Simulation summary

Within vdW-DF3-opt2, Ba₃ClInS₄ (space group I4/mcm) is found to have a lattice constant a of 8.299 Å and a lattice constant c of 14.408 Å. Measurements on it find a = 8.361, c = 14.381 Å (296 K, diffraction).
D022 TaAl3 (space group I4/mmm) was studied in B3LYP, where its lattice constant a equals 3.858 Å and its lattice constant c equals 8.599 Å. Experiment gives TaAl3 (I4/mmm) a = 3.841, c = 8.54 Å (293 K, diffraction).
Re at the Ta position in CGaTa₂ MAX phase (sublattice concentration 1/16) was studied in r2SCAN, where its lattice constant a equals 3.113 Å, its lattice constant c equals 13.42 Å, its mean distance from the doped site to its 3 nearest neighbours equals 2.134 Å and its change in volume per atom equals -0.615 %.
Te at the I position in BrH₂ISr₂ (space group P4mm) (sublattice concentration 1/8) was studied in r2SCAN, where its lattice constant a equals 4.272 Å, its lattice constant c equals 7.997 Å, its mean distance from the doped site to its 18 nearest neighbours equals 3.810 Å and its change in volume per atom equals -0.040 %.
chalcopyrite copper gallium diselenide was studied in LDA, where its lattice constant a equals 5.508 Å and its lattice constant c equals 10.959 Å. Experiment gives it a = 5.618 Å.
N₂O₈SrTi (space group C2/c) ((100) biaxial strain, ε = -2.4%) was studied in r2SCAN, where its lattice constant a equals 16.45 Å, its lattice constant b equals 4.710 Å, its lattice constant c equals 7.585 Å, its density equals 3.604 g/cm³, its mean distance to the nearest neighbour equals 1.498 Å and its shortest distance from Sr to its first shell of neighbours equals 2.512 Å.
Within r2SCAN, AuBaO₂ (space group Cmmm) is found to have a lattice constant a of 8.054 Å, a lattice constant b of 10.31 Å and a mean distance from the Ba site to its 6 nearest neighbours of 2.698 Å.
Within r2SCAN, Ni₉TiYZr (space group R3m) ((0001) biaxial strain, ε = -2%) is found to have a lattice constant a of 4.704 Å, a lattice constant c of 23.82 Å, a density of 8.252 g/cm³, a mean distance to the nearest neighbour of 2.440 Å, a shortest distance from Ti to its first shell of neighbours of 2.642 Å and a longest distance from Ti to its first shell of neighbours of 3.228 Å.
Within rev-vdW-DF2, zinc monoarsenide (ZnAs) (space group Pbca) is found to have a lattice constant a of 5.723 Å, a lattice constant b of 7.271 Å and a lattice constant c of 7.575 Å. As measured, it has a = 5.673, b = 7.275, c = 7.557 Å (300 K, diffraction, on the paper's own axes).
Within r2SCAN, Al₃Rh₂Ti (space group P4/mmm) is found to have a lattice constant a of 2.946 Å, a lattice constant c of 9.808 Å, a density of 6.527 g/cm³, a mean distance to the nearest neighbour of 2.610 Å, a shortest distance from Ti to its first shell of neighbours of 2.816 Å and a longest distance from Ti to its first shell of neighbours of 2.946 Å.
MoS₆V₂ (space group R3̄) was studied in rVV10, where its lattice constant a equals 5.604 Å, its lattice constant c equals 17.71 Å, its density equals 4.036 g/cm³ and its mean distance to the nearest neighbour equals 2.383 Å.
V2CGe (space group R3m) was studied in r2SCAN, where its lattice constant a equals 2.968 Å, its lattice constant c equals 18.39 Å, its density equals 6.625 g/cm³, its mean distance to the nearest neighbour equals 2.172 Å and its shortest distance between two atoms equals 2.025 Å. When V2CGe (P63/mmc) is measured, the density is 6.5 g/cm³.
C₆Ta₃Ti₂W (space group P3̄m1) (uniaxial [112̄0] strain of -0.5%) was studied in r2SCAN, where its lattice constant a equals 3.116 Å, its lattice constant c equals 15.25 Å, its density equals 11.62 g/cm³, its mean distance to the nearest neighbour equals 2.190 Å, its shortest distance from Ti to its first shell of neighbours equals 2.185 Å and its longest distance from Ti to its first shell of neighbours equals 2.202 Å.
Within HSE06, mercury tungstate (HgWO₄) (space group I4₁/a) is found to have a lattice constant a of 5.307 Å, a lattice constant c of 11.28 Å, a density of 9.372 g/cm³, a mean distance to the nearest neighbour of 1.898 Å and a shortest distance from W to another atom of 1.791 Å. Measurements on HgWO4 (monoclinic, C2/c) find a density of 9.212 g/cm³.
Within r2SCAN, Ta8Si3C (space group P422) is found to have a lattice constant a of 6.023 Å, a lattice constant c of 5.047 Å, a density of 14.00 g/cm³ and a mean distance to the nearest neighbour of 2.505 Å.
graphite (C) (space group P63/mmc) (-0.75% uniaxial strain along [1-100]) was studied in r²SCAN+rVV10, where its lattice constant a equals 2.444 Å, its lattice constant c equals 6.645 Å, its density equals 2.310 g/cm³, its mean distance to the nearest neighbour equals 1.410 Å, its shortest distance from C to its first shell of neighbours equals 1.410 Å and its longest distance from C to its first shell of neighbours equals 1.417 Å. When unstrained C (2H graphite, P63/mmc) is measured, a = 2.46, c = 6.708 Å. When unstrained C (lonsdaleite, P63/mmc) is measured, the density is 3.51 g/cm³.
Within r2SCAN, BiKSe₂ (space group R3m) (P = 3 GPa) is found to have a lattice constant a of 4.160 Å, a lattice constant c of 22.95 Å, a density of 5.880 g/cm³ and a mean distance to the nearest neighbour of 2.996 Å.
Within r²SCAN+D3(BJ), AlGaSe₃ (space group Cmc2₁) ((010) biaxial strain, ε = +2.4%) is found to have a lattice constant a of 3.870 Å, a lattice constant b of 19.22 Å, a lattice constant c of 6.326 Å, a density of 4.710 g/cm³, a mean distance to the nearest neighbour of 2.438 Å and a shortest distance from Al to its first shell of neighbours of 2.538 Å.
Within r2SCAN, tetraindium tritelluride (In₄Te₃) (space group Pnnm) ((100) biaxial strain, ε = -4.5%) is found to have a lattice constant a of 13.37 Å, a lattice constant b of 15.28 Å, a lattice constant c of 4.270 Å, a density of 6.410 g/cm³, a mean distance to the nearest neighbour of 2.875 Å and a shortest distance from In to its first shell of neighbours of 2.770 Å. In the lab, In4Te3 (Pnnm) shows a = 12.749 Å (single crystal, single-crystal X-ray diffraction, on the paper's own axes).
Within revPBE, Ag₂GeS₃ (space group Cmc2₁) is found to have a lattice constant a of 12.140 Å, a lattice constant b of 7.139 Å and a lattice constant c of 6.601 Å. In the lab, it shows a = 11.791, b = 7.079, c = 6.344 Å (diffraction, on the paper's own axes).
Pb5S2SeTe2 (space group I4mm) (at 1 GPa) was studied in r2SCAN, where its lattice constant a equals 4.395 Å, its lattice constant c equals 31.52 Å, its density equals 7.825 g/cm³, its mean distance to the nearest neighbour equals 2.937 Å, its shortest distance from Se to its first shell of neighbours equals 2.881 Å and its longest distance from Se to its first shell of neighbours equals 3.107 Å.
PtPb2 (space group I4/mcm) was studied in r2SCAN, where its lattice constant a equals 6.998 Å, its lattice constant c equals 5.836 Å, its density equals 14.16 g/cm³, its mean distance to the nearest neighbour equals 2.975 Å and its shortest distance between two atoms equals 2.918 Å.
Within r2SCAN, Al₂IrRu₃Ti₂ (space group P4/mmm) is found to have a lattice constant a of 3.030 Å and a lattice constant c of 12.09 Å.
Within r2SCAN, NiPb₃Y₅ (space group P6₃/mcm) is found to have a lattice constant a of 9.130 Å and a lattice constant c of 6.720 Å.